Reported measurements

When SrFe12O19 (M-type hexaferrite, P63/mmc, Z = 2, powder, XRD Rietveld refinement) is measured, the volume of the conventional unit cell is 690.1 Å³.
Researchers measured La2Ni3 (Cmce, 20 atoms per cell, diffraction) and found that its volume of the conventional unit cell is 393.5 Å³.